Calculated properties

When hexagonal Al$_5$Co$_2$ [P6$_3$/mmc] is calculated with r2SCAN+D3, the longitudinal speed of sound is 7.81 km/s, the transverse speed of sound is 4.68 km/s and the Debye temperature is 650 K. Experiment gives Al5Co2 (P63/mmc) a Debye temperature of 601 K (single crystal, calorimetric, relaxation calorimetry).